Computed values

Cl (elemental chlorine) (Cmce) (at 6 gigapascals) was studied in PET-OMat-S+D3(BJ) (machine-learned potential) (remark: without LO-TO splitting), where its maximum zone-center phonon frequency (no LO-TO splitting) equals 467 1/cm. As measured, Cl (Cmce) at ambient pressure has a highest zone-centre phonon of 540 cm⁻¹ (15 K, Raman spectroscopy).
Within DFT (r2SCAN), Ru$_{2}$Al$_{2}$Ge (I4/mmm) is found to have a total magnetic moment per atom of 0.00 Bohr magnetons per atom.
Within r²SCAN+rVV10, NaBr(100) covered by ScAl$_{3}$(100) is found to have a shortest nearest-neighbor distance across the interface of 2.87 Å and an interface dipole (ID) of 1.44 eV.
Sr5FeMo4O15 (P1) was studied in r²SCAN+U shifted to the HSE06 gap, where its calculated offset of the absorption onset above the band gap equals 0.27 eV, its direct-transition absorption onset at α = 10 × 10⁴ cm⁻¹ equals 1.51 eV, its coefficient of direct absorption for 589 nm light equals 20 per μm and its ideal solar cell efficiency η (thickness L = 0.5 μm, direct absorption) equals 26.4 %.
La$_{3}$Pd$_{4}$Sn$_{4}$ (Immm) was studied in DFT (r2SCAN), where its ΔH$_{f}$ equals -0.89 eV/atom.
Within r²SCAN+rVV10, Rb$_{4}$AgAuAs$_{2}$ (C2/m) is found to have an avg. Bader vol. (Rb) of 28.9 Å³, an avg. Bader vol. (Ag) of 29.4 Å³, an avg. Bader vol. (Au) of 33.5 Å³ and an avg. Bader vol. (As) of 37.9 Å³.
the La$_{5}$Ir$_{2}$ (001) surface (C2/c) (LaIr-terminated, with La beneath) was studied in DFT (r2SCAN), where its workfunction equals 2.91 eV.
Holes in Ba2Mg3F10 (C2/m) was studied in HSE06 + spin-orbit coupling (remark: The holes are so heavy that they may hop rather than move in bands, which the calculation assumes), where its thermopower S with 1e+18 carriers/cm³ at 900 K equals 866 uV/K, its thermopower S with 1e+19 carriers/cm³ at 900 K equals 668 uV/K, its thermopower S with 1e+20 carriers/cm³ at 900 K equals 470 uV/K and its thermopower S with 1e+21 carriers/cm³ at 900 K equals 274 uV/K.
Within DFT (r2SCAN), B19 TiPd is found to have a D$_{calc}$ of 8.25 g/cm3.
Cu$_{2}$MgGeSe$_{4}$ (Pmn2$_{1}$) was studied in DFT (r2SCAN), where its ε$_{∞}$ (r2SCAN) equals 8.76.
Within DFT (r2SCAN), Ru$_{4}$Si$_{3}$ (Pnma) is found to have a mean Bader charge on ruthenium atoms of -0.65 e and a mean Bader charge on silicon atoms of 0.87 e.
Within r²SCAN with HSE06 band edges, a Ni substitutional on Cu in CuAu-ordered copper aluminium disulphide is found to have a number of unpaired spins in charge state +1 of 2, a number of unpaired spins in charge state 0 of 1 and a number of unpaired spins in charge state -1 of 0.00.